Calculated properties

r2SCAN run on TlBiF4 (space group R-3m) (remark: without LO-TO splitting) finished: highest-frequency Γ mode without LO–TO splitting = 414 cm-1
r2SCAN run on zinc-blende indium(III) antimonide, uniaxial ε_[110] = +3.6%, ε_⊥ = 0 (remark: without LO-TO splitting) finished: highest-frequency Γ mode without LO–TO splitting = 169 cm-1; vs measured: unstrained InSb (zinc blende, F-43m): highest zone-centre phonon 180 cm⁻¹ (Raman spectroscopy)